Calculated properties

CsH3PO3F (space group P21/c) by r2SCAN+rVV10 => bulk modulus B0 22 GPa
GaAl4P2As3 (space group Imm2) by DFT-PBEsol => bulk modulus B0 77 GPa
defect chalcopyrite CdAl2Se4 by r2SCAN+rVV10 => bulk modulus B0 41 GPa; vs observed: bulk modulus 52.1 GPa (at room temperature, by high-pressure x-ray diffraction)
Mg2Rh2Ge (space group Immm) by DFT-r2SCAN => bulk modulus B0 107 GPa
Mg6Zn7 (space group R-3m) by DFT-r2SCAN => bulk modulus B0 63 GPa
YCoIn4Ga (space group P4/mmm) by DFT-r2SCAN => bulk modulus B0 79 GPa
Y6SbAs2S3 (space group C2/m) by DFT-r2SCAN => bulk modulus B0 83 GPa
Ti4Nb7Mo (space group I4/mmm) by SevenNet-l3i5 (machine-learned potential) => bulk modulus B0 149 GPa